formula, symmetry, case, expt., functional, remark, volume [Å³ per atom]
monoclinic Sr2MgPbTe4, P2/m, -, -, PBEsol, -, 33.0
monoclinic TiMnAu6, C2/m, -, -, r2SCAN, -, 17.0
orthorhombic carbon ditelluride, Cmce, 4 GPa, -, rVV10, -, 25.9
monoclinic Cr2Mn4Zn3N3, C2/c, -, -, r2SCAN, -, 11.9
L12 Ag3In, -, -, volume 17.79 Å³/atom (diffraction), r2SCAN, -, 18.4
hexagonal potassium hexafluorogermanate, P63mc, -, K2GeF6 (P-3m1): volume 14.13 Å³/atom (diffraction), r2SCAN, -, 14.5
tetragonal CuAg7, I4/mmm, -, -, SevenNet-0 (machine-learned potential), doubtful, 17.4
monoclinic cesium tetrafluorobromate, C2/c, -, -, r2SCAN, -, 21.3
cubic TaMo2, Fd-3m, -, -, PET-OMat-S (machine-learned potential), -, 17.2
tetragonal Tl2HgSiSe4, I-42m, +3% (100) biaxial strain, -, r2SCAN, -, 28.7
Ti2SiC MAX phase, -, -, -, r2SCAN, -, 12.9
triclinic C11H23N3OS2, P-1, -, -, r2SCAN+rVV10, -, 8.3
Ba3SrC8, C2, -, -, r2SCAN, -, 22.4
monoclinic Mn5C2, C2/c, -, "volume 9.66 Å³/atom (298 K, diffraction)", r2SCAN, -, 10.3
orthorhombic GaAl2As2Sb, Imm2, +1.2% (010) biaxial strain, -, r2SCAN, -, 25.3
orthorhombic BaSrMg2SeS3, Pmm2, -, -, r2SCAN, -, 25.2
orthorhombic Fe3Te2, Ibam, -, -, r2SCAN+rVV10, -, 20.6
rhombohedral Ag2RuBr6, R-3, -, -, rVV10, -, 26.7
Al3AsSb2, P3m1, at 0.5 GPa, -, r2SCAN, -, 27.0
rhombohedral SiB3N4, R-3m, -, -, r2SCAN, -, 10.1
YPdIn5, P4/mmm, -, -, r2SCAN, -, 23.3
rhombohedral Hf2Co3Ru, R-3m, -, -, r2SCAN, -, 14.4
LiBaP, P63/mmc, -, -, HSEsol, -, 24.8
cubic Sr6ZrO8, Fm-3m, 4 GPa, -, rigid-ion Morse (force field), -, 16.9